Calculated properties

Ag₂S₂SeSr₂ (C2/m)
functional: GGA-PBEsol
bulk elastic modulus: 52 GPa

Ni₁₅O₂₄Ti₄ (P3̄m1)
functional: r2SCAN+U
bulk elastic modulus: 194 GPa

CoGa₃ (P4₂/mnm)
functional: r²SCAN
bulk elastic modulus: 114 GPa

NdO₄Sb (P2₁/c)
functional: r²SCAN
bulk elastic modulus: 157 GPa

DyNi(SO4)(OH)3 (Pnma)
functional: r2SCAN+U
bulk elastic modulus: 83 GPa

CrN₂ (P6₃/mmc)
functional: r²SCAN
bulk elastic modulus: 345 GPa
measured: bulk modulus 286 GPa (in situ high-pressure X-ray diffraction)

Ba4InSbO8 (Cmmm)
functional: r²SCAN
bulk elastic modulus: 105 GPa

AuTaZn₂ (Fm3̄m)
functional: GGA-PBEsol
bulk elastic modulus: 161 GPa

Ag₂S₃SeY₂ (Cm)
functional: r²SCAN
bulk elastic modulus: 68 GPa

Ga₂Pd₅Sc (I4/mmm)
functional: r²SCAN
bulk elastic modulus: 161 GPa

Mn₄ScTi (R3m)
functional: r²SCAN
bulk elastic modulus: 56 GPa

IrNiRu (I4mm)
functional: SevenNet-0 (machine-learned potential)
bulk elastic modulus: 316 GPa